Computed values

With r²SCAN, we obtain for monoclinic Mg2ZnInGa [P2_1/m] an occupation n_4s per Ga atom of 1.6, a barycentre of the filled part of the Ga 4s band referenced to the Fermi energy of -6.14 eV, an occupation n_4p per Ga atom of 3.2 and a barycentre of the filled part of the Ga 4p band referenced to the Fermi energy of -2.84 eV. Calculations on tetragonal Na2HgSiTe4 [I-42m] with HISS yield a bulk modulus of 27 GPa. Calculations on hexagonal SrIr3Zn2 [P6/mmm] with r²SCAN yield a Bader partial charge averaged over Sr sites of 1.43 e, a Bader partial charge averaged over Ir sites of -0.73 e and a Bader partial charge averaged over Zn sites of 0.38 e. With HSE06+SOC, we obtain for electrons in Ba3SrTi4O12 [I4mm] a maximum power factor divided by relaxation time at room temperature of 9.1 ×10¹⁰ W/(m K² s), a maximum power factor divided by relaxation time at 600 K of 23 ×10¹⁰ W/(m K² s) and a maximum power factor divided by relaxation time at 900 K of 38 ×10¹⁰ W/(m K² s). With TPSS, we obtain for tetragonal MgTaPt2 [P4/mmm] a ΔH_f of -0.72 eV atom⁻¹. With r²SCAN, we obtain for Sr3Cd8Ge4 [I4/mmm] a NN Ge–Ge separation of 2.51 Å, a closest Cd–Ge contact distance of 2.65 Å and a closest Sr–Ge contact distance of 3.41 Å. Calculations on monoclinic Na3PrNd2Te6 [C2/m] with r²SCAN+rVV10 shifted to the HSE06 gap yield a refractive index n (λ → ∞) of 2.65, an electronic dielectric constant of 7.03, an index of refraction n for 589 nm light of 3.06, a Δn(λ → ∞) of 0.170, a birefringence at 589 nm of 0.321 and a photon energy at which the direct absorption coefficient reaches 1 μm⁻¹ of 2.65 eV. With HSE06+SOC, we obtain for electrons in monoclinic AgHg2InS4 [Cm] a thermopower at 600 K for a doping level of 1e+18 cm⁻³ of -307 μV/K, a thermopower at 600 K for a doping level of 1e+19 cm⁻³ of -135 μV/K and a thermopower at 600 K for a doping level of 1e+20 cm⁻³ of -45 μV/K. With r²SCAN, we obtain for trigonal KP2TeO8 [P-3] a net spin magnetisation including spin-orbit coupling of 1.00 μB per formula unit. Calculations on cubic Sr2RhTaO6 [Fm-3m] with r²SCAN shifted to the HSE06 gap yield a photon energy at which the direct absorption coefficient reaches 10 μm⁻¹ of 4.83 eV, a direct optical absorption coefficient α at λ = 589 nm of 0.00 per μm and a η_max of an ideal 0.5 μm thick solar cell (direct transitions only) of 0.6 %. Calculations on tetragonal MnGaSi [I4/mmm] (-1% biaxial strain in the (001) plane) with PBEsol yield a minimum optical phonon frequency ω_min at the Γ point (imaginary modes negative) of 84.43 cm^-1. With r²SCAN+rVV10, we obtain for the Pm-3m SrMg(110)/Pm-3m NiAl(110) interface a work of separation per unit area of 1.98 J/m², a shortest nearest-neighbor distance across the interface of 2.82 Å and a contact potential difference Φ(SrMg) − Φ(NiAl) of -1.90 eV. Calculations on cubic Mn2CoAl [F-43m] (+1% uniaxial strain along [001]) with HSE06 yield a maximum site-projected spin moment of 3.753 Bohr magnetons, an energy relative to the unstrained structure of 0.417 meV atom⁻¹ and a uniaxial stress (tension positive) of 1.071 GPa. With r²SCAN, we obtain for monoclinic NaLiZnPbSe4 [Pc] (remark: doubtful) a mean clamped-ion dielectric constant of 6.293 and a static refractive index n(0) averaged over directions of 2.509. With HSE06, we obtain for rhombohedral SnF3 [R-3] a calculated bandgap energy of 5.45 eV. Calculations on Tl3AgBe2F8 [P-3m1] with r²SCAN yield a ΔH_f of -2.53 eV atom⁻¹. Calculations on monoclinic C6H14N8O2 [C2/c] with r²SCAN+rVV10 yield an average volume per atom of 8.6 Å³/atom. Experimentally, it has a volume of 9.36 Å³/atom (294 K, diffraction). With r²SCAN, we obtain for tetragonal Ti3Mo2Co [P4/mmm] a minimum optical phonon frequency ω_min at the Γ point (imaginary modes negative) of 82.78 cm^-1. With r²SCAN, we obtain for Rh4Cu [R-3m] a magnetic moment of 0.00 Bohr magnetons per atom. Calculations on monoclinic TlSr8Cu15O16 [C2/m] with HSEsol yield a calculated band gap with SOC of 2.09 eV, a calculated density of 6.01 g/cm3 and an energy above the convex hull of competing phases of 41 meV atom⁻¹. With r²SCAN, we obtain for monoclinic TbCuSnS3 [P2_1/m] an electron band mass of 0.78 mₑ. Calculations on monoclinic BaMg3Ge2 [C2/m] with r²SCAN+rVV10 yield a W_ad on Al(111) (r²SCAN+rVV10) of 1.32 J/m². With HSE06, we obtain for the Hf–Sn complex (Hf(Ga)–Sn(Ga)) in beta-gallium(III) oxide [C2/m] a binding energy (positive if bound) for Fermi level at the host's own trapped hole's level of -0.43 eV, a binding energy (positive if bound) for Fermi energy at mid-gap of -0.43 eV, a binding energy (positive if bound) for Fermi energy at the conduction band edge of -0.43 eV and a binding energy (positive if bound) for neutral defects of -0.43 eV. With LDA, we obtain for rhombohedral InZn2 [R-3m] a DOS near E_F (about ±0.2 eV) of 0.356 states/eV per atom and a Fermi-surface average of v_F of 12.33 10⁵ m/s.